r²SCAN+rVV10 gives V₂MoO₆F₄ [P2₁] a formation energy of -2.6 eV/atom.

r²SCAN+rVV10 predicts that HgI4 [C222] has a density of 5.35 g/cm³, an energy above competing phases of 85 meV/atom, a cohesive energy of 1.43 eV/atom and a states at Fermi level of 0.17 per eV per atom.

r2SCAN meta-GGA predicts that ZrReP [P-62m] has a formation energy of -1.0 eV/atom.

SevenNet-l3i5 (machine-learned potential) predicts that TiMoCo6 [P-6m2] has a lowest optical phonon at the zone centre (negative if imaginary) of 78.57 cm⁻¹.

HSE06+D3 predicts that MoTeBr [P1̄] has a net magnetic moment of 0.0 μB/atom.

r²SCAN+rVV10 gives RuCl2F2 [P21/c] a density of 3.98 g/cm³, an energy above competing phases of 55 meV/atom and a cohesive energy of 3.58 eV/atom.

DFT (PBEsol) predicts that LiAg7 [Fm-3m] has a lowest optical phonon at the zone centre (negative if imaginary) of 66.46 cm⁻¹.

r²SCAN+rVV10 predicts that RhSbF₈ [C2/m] has a formation energy of -2.0 eV/atom.

r2SCAN meta-GGA predicts that Zr5Co3Cu [I4mm] has a formation energy of -0.2 eV/atom.

r²SCANh predicts that trilithium hexafluoroferrate (Li₃FeF₆) [R3] has a calculated band gap of 4.6 eV.

HSE06 with spin-orbit coupling predicts that Bi2MgTe4 [R-3m] has a calculated band gap of 0.1 eV.

r²SCAN+rVV10 gives strontium metagermanate (SrGeO₃) [P1̄] a net magnetic moment of 0.0 μB/atom.

r2SCAN meta-GGA predicts that ordered Cs₀.₂₅Li₀.₇₅N₃ [P4̄] has a volume of 17 Å³/atom.

DFT (PBE) gives rutile tin(IV) oxide [P4₂/mnm] a calculated smallest direct gap of 0.955 eV. In experiments on it, the band gap is 3.5 eV (approximate).

DFT (PBE) gives TiZrN2 [P-6m2] a formation energy of -1.7 eV/atom.

r²SCAN+rVV10 gives BaLa2Se4 [I-42d] a density of 6.13 g/cm³, an energy above competing phases of -11 meV/atom and a cohesive energy of 5.45 eV/atom.

PET-OMAD-S (machine-learned potential) gives rock-salt ScN [Fm-3m] (+2% uniaxial strain along [001]) a volume of 11 Å³/atom. In experiments on unstrained ScN (Fm-3m), the volume is 10.94 Å³/atom (diffraction).

r2SCAN meta-GGA gives the ordered SrHf₀.₅Zr₀.₅O₃(100) surface [I4/m] (t_film = 5.8 Å) a surface ionization energy of 5.5 eV.

r²SCAN+rVV10 gives ordered Rb₀.₇₅K₁.₂₅Be₂O₃ [Pm] a density of 3.01 g/cm³, an energy above competing phases of 17 meV/atom and a cohesive energy of 4.91 eV/atom.

DFT (PBEsol) gives Al₃Cu [Pm3̄m] a density of states within about 0.4 eV of the Fermi level of 0.350 states/eV per atom, a shear modulus (Hill average) of 39.96 GPa, a Young's modulus (Hill average) of 105.9 GPa, a highest zone-centre vibration of the computed cell of 340.2 cm⁻¹, a Poisson's ratio (Hill average) of 0.325 and a longitudinal speed of sound in a polycrystal of 6.153 km/s.

MACE-MPA-0 (machine-learned potential) gives ordered Hf₀.₅Zr₀.₅N [P4/mmm] a bulk modulus of 267 GPa.

r2SCAN meta-GGA gives CsZn₄As₃ [P4/mmm] a density of 5.52 g/cm³ and a cohesive energy of 2.30 eV/atom.

r2SCAN meta-GGA predicts that fluorite-type lanthanum dihydride [Fm3̄m] has a density of states within about 0.2 eV of the Fermi level of 0.304 states/eV per atom, a mean Fermi velocity of 5.341 10⁵ m/s, a shear modulus (Hill average) of 36.68 GPa, a Young's modulus (Hill average) of 92.39 GPa, an elastic constant C11 of 93.52 GPa and an elastic constant C12 of 49.32 GPa.

r2SCAN meta-GGA gives B2 TiFe (in the unit cell of TiRe) (remark: doubtful) a net magnetic moment of 0.3 μB/atom.